Calculations on KPb$_2$Cl$_5$ (potassium lead chloride) (P2$_1$/c, No. 14) with MS2 (remark: it relaxed far from the starting structure) yield a G$_{iso}$ of 12.0 GPa, a Young's modulus of a randomly oriented polycrystal of 30.7 GPa, a ν$_{iso}$ of 0.286, an elastic modulus C$_{11}$ of 43.8 GPa, an elastic modulus C$_{12}$ of 17.3 GPa and an elastic modulus C$_{13}$ of 19.9 GPa. When it is measured, the shear modulus is 11 GPa (G44, approximate) and the Young's modulus is 27 GPa (single crystal, E3, along axis 3, approximate). Calculations on Ta$_4$AlC$_3$ MAX phase with HSE06 yield a G$_{iso}$ of 163 GPa, a Young's modulus of a randomly oriented polycrystal of 404 GPa, a ν$_{iso}$ of 0.238, an elastic modulus C$_{11}$ of 502 GPa, an elastic modulus C$_{12}$ of 146 GPa and an elastic modulus C$_{13}$ of 142 GPa. As measured, Ta4AlC3 (P63/mmc) has a shear modulus of 132 GPa, a Young's modulus of 324 GPa (β, 413 MAX phase) and a Poisson's ratio of 0.23 (β).